{"formula": "B32 LiZn", "xc": "PET-OMAD-S (machine-learned potential)", "cell volume per atom [A^3/atom]": 14, "expt.": "volume 15.14 Å³/atom (diffraction)"}
{"formula": "rhombohedral C1 N1 Ti2", "sg": "No. 166", "xc": "PBEsol", "N(E) within ~0.2 eV of E_F [states/eV per atom]": 0.325, "average Fermi velocity [10⁵ m/s]": 6.098}